Formula, Symmetry, Case, expt., Theory, Remark, Result
Bi2N2Se3, P-1, -, -, r²SCAN+SOC, -, valence-band spin splitting Δv 0.00 meV; valence-band linear Rashba/Dresselhaus spin-splitting coefficient 0.00 eV Å; spin-splitting energy ΔE (CB) 0.00 meV; spin-splitting coefficient α for conduction electrons 0.00 eV Å
SrNiCuGe, #160, -, -, DFT (r2SCAN), -, electronic density of states at the Fermi level N(EF) 0.46 per eV per atom
MoCoNi₁₄, #38, -, -, DFT (r2SCAN), -, nearest-neighbour Co–Ni distance 2.46 Å; Ni–Ni nearest-neighbor distance 2.46 Å; nearest-neighbour Mo–Ni distance 2.48 Å
chromium nitride (CrN), #187, spin polarisation off, CrN (Fm-3m): volume 8.92 Å³/atom (diffraction), DFT (r2SCAN), -, volume per atom 8 Å3/atom
Zr₂RuPtSb₂, #122, -, -, DFT (r2SCAN), signs depend on the cell's orientation, ionic part of the EO coefficient r63 1.21 pm/V; ionic part of the EO coefficient r41 0.98 pm/V
sulvanite-type copper tantalum sulfide, -, "Cu vacancy, under the most favorable growth conditions for the defect", -, r²SCAN with HSE06 band edges, -, "formation energy (charge 0, Fermi level at VBM) 1.16 eV; formation energy (charge -1, Fermi level at VBM) 1.37 eV"
BaLa₂Se₄, #122, -, -, r²SCAN+rVV10, -, electron effective mass in the ab plane 0.73 m_0; effective electron mass in the c direction 0.85 m_0
C₁₀H₇BrN₂O₂, #2, -, -, r²SCAN+rVV10, -, bulk-to-shear modulus ratio 2.67; longitudinal acoustic velocity 3.10 km s⁻¹; shear-wave speed cs 1.55 km s⁻¹; average speed of sound 1.74 km s⁻¹; T_Debye 236 K; glass limit of κ_lat 0.72 W/(m K)
CaAu₂F₈, #97, -, -, DFT (r2SCAN), -, band-gap shift per unit pressure -15.9 meV/GPa; computed band gap volume deformation potential 0.63 eV; computed dE_g^dir/d ln V 0.63 eV; B 39.4 GPa
VNi₉Ge₂, #123, -, -, DFT (r2SCAN), -, spectral width of the indefinite-permittivity range 0.00 eV; average interband ε₂ between 800 and 2500 nm 62
RbTa(PO₄)₂, #147, -, -, DFT (r2SCAN), -, magnetic moment 0.0 Bohr magnetons per atom
magnesium plumbide (Mg₂Pb), #62, -, -, DFT (r2SCAN), -, average interband ε₂ between 800 and 2500 nm 19